DFT results

r2SCAN run on Fe7Ga (space group I4/mmm) finished: electric field gradient (EFG) V_zz at gallium nuclei = 0.73 ×10²¹ V/m², EFG asymmetry parameter η at the Ga site = 0.00, modulus of the gallium nuclear quadrupole coupling e²Qq/h = 3.03 MHz, highest Ga NQR frequency = 1.52 MHz
r2SCAN with HSE06 band edges run on Mg2ZnSe2S (space group Cmc21, orthorhombic), N_Se (remark: further charges may be stable) finished: unpaired electron count at charge 0 = 1, unpaired electron count at charge -1 = 0.00
r2SCAN+rVV10 run on Ba6Pb2NF (space group Fm-3m, cubic) finished: occupation n_2p per N atom = 4.8, occupied N 2p band center relative to the Fermi level = -2.30 eV, occupation n_2p per F atom = 5.7, occupied F 2p band center relative to the Fermi level = -7.48 eV
r2SCAN run on Mg3Pd4Al2 (space group P-3m1, trigonal) finished: ε_2^inter(3 eV) = 8.4, ε_2^inter(5 eV) = 6.2
r2SCAN run on ScPd6Cu (space group P4/mmm, tetragonal) finished: wavelength of the dip in R(λ) = 620 nm, reflectance R(λ_dip) = 50 %
r2SCAN with HSE06 band edges run on Ba3CaSi2 (space group Ibam), B on Si's site, in the growth that favours it most (remark: further charges may be stable) finished: formation energy for E_F in the middle of the band gap = 2.20 eV
r2SCAN+rVV10 run on Li2SnS3 (110) (space group Cc, monoclinic) finished: specific surface energy = 0.49 J m⁻²
r2SCAN run on ScNi2P2 (space group I4/mmm) finished: stiffness coefficient c11 = 284 GPa, stiffness coefficient c12 = 78.0 GPa, stiffness coefficient c13 = 130 GPa, stiffness coefficient c33 = 302 GPa, stiffness coefficient c44 = 99.9 GPa, stiffness coefficient c66 = 54.4 GPa
r2SCAN run on Sr2P6O17 (space group P21, monoclinic) finished: highest polar longitudinal optical phonon frequency = 1385 cm-1
HSE06 run on C16H13ClO3S (space group P-1, triclinic) finished: calculated bandgap = 3.95 eV
HSE06 run on La2ScTe (space group R-3m, rhombohedral) finished: Θ_D (elastic) = 210.1 K
HSE06 run on AgIn0.5Rh0.5O2 (space group R-3m, rhombohedral), disordered solid solution finished: calculated energy gap including spin-orbit interaction = 2.02 eV, calculated bowing constant of the band gap = 1.30 eV
HSE06 run on AgHgI2 (space group P-1, triclinic) finished: calculated bandgap = 2.37 eV
PBEsol run on NiZnAs (space group F-43m, cubic), Mg_Zn, 1-in-8 replacement finished: ΔE_sub = -0.46 eV
HSE06 run on Pb2Zn2SSe3 (space group R3m, rhombohedral), lattice parameters set to Pb2Cd2SSe3 values finished: average nearest-neighbor distance = 2.691 angstrom, average of the 4 shortest interatomic distances from the Zn site = 2.572 angstrom
r2SCAN+rVV10 run on K4CuAgSb2 (space group C2/m, monoclinic) finished: energy above hull (E_hull) = 16 meV/atom, cohesive energy = 2.51 eV/atom, ρ = 3.65 g/cc, SOC-corrected formation energy = -0.434 eV/atom
PBEsol run on CaCo5 (space group P6/mmm, hexagonal), [11-20]–[1-100] shear strain: +3.6% finished: average nearest-neighbor distance = 2.454 angstrom, shortest Ca–neighbor distance in the first coordination shell = 2.789 angstrom, longest Ca–neighbour distance in the first coordination sphere = 3.142 angstrom
r2SCAN run on CeIrGe3 (space group I4mm) finished: highest magnetic moment on any atom = 0.97 μB, saturation magnetization = 0.00 T, absolute spin polarisation at the Fermi level = 0.00 %, ferromagnetic stabilization energy relative to the lowest competing magnetic order = -4 meV per magnetic atom; vs observed: ordered moment 0.62 μB (for Ce, 1.5 K, powder neutron diffraction)
r2SCAN run on WP (space group P42mc) finished: magnetization M = 0.00 μB/atom
r2SCAN run on Na2ErYS4 (space group P2/m) finished: hole effective mass along the a axis = 0.77 m₀, b-axis hole effective mass = 0.77 m₀, hole effective mass m_h* normal to the (001) plane = 2.8 m₀
r2SCAN run on Ca3Ce2PuN6 (space group C2/m) finished: magnetization M = 0.33 μB/atom
r2SCAN run on MgMn2P2 (space group P-3m1, trigonal) (remark: doubtful) finished: frequency of the lowest Γ-point optical mode (negative values denote imaginary frequencies) = 122.5 cm-1
r2SCAN run on HoTaO4 (space group C2/c) finished: hole Fröhlich parameter α_h = 4.00, binding energy of the hole polaron = 287 meV, mean longitudinal optical phonon energy = 68 meV
r2SCAN+D4 run on YCl2 (space group P63/mmc, hexagonal) finished: barrier height for layer gliding = 0.76 meV Å⁻², sliding barrier ΔE_slide (larger value if there are two inequivalent gaps) = 0.76 meV Å⁻²
r2SCAN run on LaMgCo2Ge2 (space group P4mm, tetragonal) finished: ε_2^inter(3 eV) = 13, ε_2^inter(5 eV) = 8.8
r2SCAN+rVV10 run on Ba2ZnThTe5 (space group Cmc21, orthorhombic) finished: average volume per atom = 35.9 A^3/atom
r2SCAN run on Cu5O4(PO4)2 (space group P21/c, monoclinic) finished: average volume per atom = 10.7 A^3/atom; vs observed: volume 11.51 Å³/atom (diffraction)
r2SCAN run on Ag3Sn (space group P-6m2, hexagonal) finished: CIELAB lightness = 92, a* value = 2, CIELAB b* (+ yellow, − blue) = 3, C*_ab = 3
r2SCAN run on Na6OsO6 (space group R-3, rhombohedral) finished: stiffness coefficient c15 = -5.8 GPa
r2SCAN+U run on FrCoPO4 (space group Pna21, orthorhombic) finished: magnitude of the Co spin magnetic moment with spin-orbit coupling = 2.51 μB
HSE06 run on 2H-MoS2 (space group P63/mmc, hexagonal), Cl_S finished: zero-phonon energy for hole capture at a centre of charge 0 = 0.87 eV, Franck–Condon relaxation energy on hole trapping by the 0 charge state = 0.29 eV, mean phonon energy ħω for hole capture at q = 0 = 28 meV, Huang–Rhys factor S (lower bound, hole capture, q = 0) = 10.2, classical energy barrier for hole capture by multiphonon emission at charge 0 = 0.29 eV, emission peak energy for radiative hole capture in charge state 0 = 0.58 eV
r2SCAN run on CaIrSi3 (space group I4mm, tetragonal) finished: square root of the Fermi-surface average of v_F² = 5.90 10⁵ m/s, plasma energy along the a direction = 4.14 eV, ħω_p,b = 4.14 eV, Drude plasma frequency for E ∥ c = 4.86 eV